| crystal | space group | system | observed | functional | remark | result |
|---|---|---|---|---|---|---|
| P63/mmc Zn(0001) on R-3 CaSnO3(0001) | - | - | - | r2SCAN+rVV10 | this method failed a lab check: work of separation | W_sep 0.51 J/m² |
| Zr8FeIr3 intermetallic | C222, no. 21 | - | - | r2SCAN meta-GGA | - | dNN(Zr–Fe) 2.75 Å; dNN(Zr–Ir) 2.77 Å |
| TaNbMo2 | P4/mmm | - | - | rSCAN | - | V/N 16.6 A^3/atom |
| Pt2MnSi (platinum manganese silicide) | Pmmm, no. 47 | - | - | r2SCAN, from the optical spectrum | - | ωp,intra 4.04 eV |
| GdAlO3 (gadolinium aluminum oxide) | R-3c, no. 167 | 155Gd Mössbauer resonance | - | r2SCAN meta-GGA | - | Gd Mössbauer isomer shift with respect to a source in SmPd3 0.59 mm/s; electric quadrupole interaction parameter eQV_zz for gadolinium 6.13 mm/s; principal EFG component Vzz at the Gd site 13.9 ×10²¹ V/m²; EFG asymmetry parameter η at the Gd site 0.00 |
| Al2NbO5 | P-1 | - | - | r2SCAN meta-GGA | - | density 4.77 g cm⁻³; formation energy with respect to competing phases 124 meV atom⁻¹; energy of cohesion 6.47 eV/atom |
| Y2Ti3B2 (yttrium titanium boride) | P21/c, no. 14 | - | - | r2SCAN meta-GGA | - | total magnetic moment per atom 0.15 μB per atom |
| La2Pd3Zn intermetallic | Fmmm, no. 69 | - | - | r2SCAN meta-GGA | - | (ρλ)_max (worst transport axis) 24.2 ×10⁻¹⁶ Ω m² |
| SrZnBi2 | I4/mmm | (118) surface | - | DFT (PBEsol) | - | workfunction 3.54 eV |
| AlGeTe | R-3m, no. 166 | for T = 600 K | - | r2SCAN+rVV10 | - | median mean free path of heat-carrying phonons 41 nm; median velocity of the phonons responsible for heat conduction 2.0 km/s; thermal-conductivity-weighted median phonon lifetime 21 ps |
| ZrTe2 | C2/m | - | - | r2SCAN+rVV10 | - | Zr 4d projected DOS at the Fermi level (states/eV per Zr atom) 0.16; Te 5s projected DOS at the Fermi level (states/eV per Te atom) 0.001; Te 5p projected DOS at the Fermi level (states/eV per Te atom) 0.031 |
| BiGaO3 (bismuth gallium oxide) | Pmc21, no. 26 | - | - | r2SCAN meta-GGA | - | highest polar longitudinal optical phonon frequency 718 cm-1 |
| K2B4O7 | P-1 | - | - | HSE06+D3 | - | calculated VBM–CBM gap 6.74 eV |
| Hf3SiO8 | I-42m, no. 121 | O-site F (F_O), Wyckoff position 8i (0.19, 0.19, 0.16) | - | r2SCAN with HSE06 band edges | further charges may be stable | ZPL energy for hole capture by the 0 charge state 5.43 eV; lattice relaxation energy for hole capture by the 0 charge state 1.05 eV; mean phonon energy ħω for hole capture at q = 0 66 meV; classical barrier ΔEb for non-radiative hole capture in the 0 charge state 4.54 eV; vertical emission energy for radiative hole capture by the 0 state 4.38 eV; PL FWHM (300 K, hole capture, initial charge 0) 0.67 eV |
| GeSb2Te4 | - | sheet, +1% uniaxial strain along a shortest lattice vector | - | DFT-LDA | doubtful: the gap is so narrow that the bands may be inverted | hole conductivity effective mass (directional harmonic mean) 0.222 mₑ |
| BaAg2PdF6 (barium silver palladium fluoride) | C2/m, no. 12 | antisite Ba on the Ag sublattice (Ba_Ag) | - | r2SCAN with HSE06 band edges | further charges may be stable | ZPL energy for hole capture by the 0 charge state 1.70 eV; classical barrier ΔEb for non-radiative hole capture in the 0 charge state 0.03 eV |
| Tb2FeSi2 (terbium iron silicide) | C2/m, no. 12 | - | - | r2SCAN meta-GGA | - | optical dielectric constant (real part, 633 nm) 3.7; imaginary permittivity ε″ at 633 nm 17 |
| Mg5ZnO6 (magnesium zinc oxide) | C2/m, no. 12 | - | - | DD-RSH-CAM with spin-orbit coupling | - | calculated VBM–CBM gap 7.43 eV |
| Na3GaB4O9 | P21/m, no. 11 | (001) surface, outermost layer GaO, subsurface 2 O | - | r2SCAN meta-GGA | - | energy of filled surface states above the top of the valence band 1.63 eV; unoccupied surface-state depth (Ec − Ess) 0.38 eV; direction-averaged surface stress (tensile positive) -0.8 N/m |
| ScNbOSe3 | P-1 | - | - | r2SCAN+rVV10 | - | formation energy from the elements -1.77 eV/atom |
| Be2(BO3)F | R-3c | - | - | r2SCAN meta-GGA | - | energy above the hull (EAH) 0.0 meV atom⁻¹; energy of cohesion 6.32 eV/atom; density 2.24 g cm⁻³ |
| YPSe2S2 | P-1, no. 2 | - | - | r2SCAN+rVV10 and r2SCAN | - | Fröhlich coupling constant α for electrons 1.31; conduction-band polaron binding energy 38 meV; electron-polaron mass m_pol 1.1 mₑ; average LO phonon energy 28 meV |
| Lu2(CN2)3 | R32, no. 155 | - | - | r2SCAN meta-GGA | - | principal EFG component Vzz at the Lu site -15.2 ×10²¹ V/m²; EFG asymmetry parameter η at the Lu site 0.00; magnitude of the Lu quadrupole coupling constant 1283 MHz; highest ν_NQR(Lu) 275 MHz; principal EFG component Vzz at the C site -4.18 ×10²¹ V/m²; EFG asymmetry parameter η at the C site 0.18 |
| RuGa2 intermetallic | Fddd, no. 70 | conduction electrons | - | HSE06 + spin-orbit coupling | - | Seebeck coefficient S at T = 300 K and doping concentration 1e+18 cm⁻³ -694 μV K⁻¹; Seebeck coefficient S at T = 300 K and doping concentration 1e+19 cm⁻³ -496 μV K⁻¹; Seebeck coefficient S at T = 300 K and doping concentration 1e+20 cm⁻³ -299 μV K⁻¹; Seebeck coefficient S at T = 300 K and doping concentration 1e+21 cm⁻³ -117 μV K⁻¹ |
| Sc2CrMoN5 (scandium chromium molybdenum nitride) | P-1, no. 2 | - | - | r2SCAN meta-GGA | - | maximum local magnetic moment 2.18 μB; saturation magnetic polarisation Js 0.00 T; energy advantage of parallel spin alignment over the best alternative arrangement -74 meV per magnetic atom |
| CaAgF5 (calcium silver fluoride) | P-1, no. 2 | - | - | r2SCAN meta-GGA | - | V/N 16.2 A^3/atom |
| Sc4V2O9 (scandium vanadium oxide) | P-3c1, no. 165 | - | - | r2SCANh | - | calculated direct band gap 1.95 eV; density 4.24 g cm⁻³; formation energy with respect to competing phases 47 meV atom⁻¹ |
| LaNiSi2 (lanthanum nickel silicide) | Cmcm, no. 63 | - | Debye temperature = 451 K (calorimetric, low-temperature heat capacity) | r2SCAN meta-GGA | - | maximum phonon wavenumber 359 cm-1; mean phonon frequency 209 cm-1; TD derived from the average phonon frequency 401 K; largest phonon band gap 13 cm-1; ZPVE 38.9 meV atom⁻¹; specific heat at constant volume at 298 K 0.358 J g⁻¹ K⁻¹ |
| Sc2Hf3N4 (scandium hafnium nitride) | P-3m1, no. 164 | - | - | r2SCAN meta-GGA | - | maximum phonon wavenumber 604 cm-1; mean phonon frequency 328 cm-1; TD derived from the average phonon frequency 630 K; largest phonon band gap 53 cm-1; ZPVE 61.1 meV atom⁻¹; specific heat at constant volume at 298 K 0.261 J g⁻¹ K⁻¹ |
| Mn3ZnC (manganese zinc carbide) | Pm-3m, no. 221 | - | - | r2SCAN meta-GGA | - | elastic constant C11 266 GPa; elastic constant C12 47.1 GPa; elastic constant C44 82.6 GPa |
| Ca2P2Se6 | P21/c | holes | - | r2SCAN + spin-orbit coupling | - | maximum power factor divided by relaxation time at 300 K 14 ×10¹⁰ W/(m K² s); maximum power factor divided by relaxation time at 600 K 19 ×10¹⁰ W/(m K² s); maximum power factor divided by relaxation time at 900 K 19 ×10¹⁰ W/(m K² s) |
| Ag4Au3Zn intermetallic | Immm, no. 71 | - | - | r2SCAN meta-GGA | - | 4d-projected electron count per Ag site in the occupied bands 9.9; mean energy of the filled silver 4d states measured from the Fermi level -4.78 eV; 5d-projected electron count per Au site in the occupied bands 9.8; mean energy of the filled gold 5d states measured from the Fermi level -4.51 eV; 3d-projected electron count per Zn site in the occupied bands 10; mean energy of the filled zinc 3d states measured from the Fermi level -7.74 eV |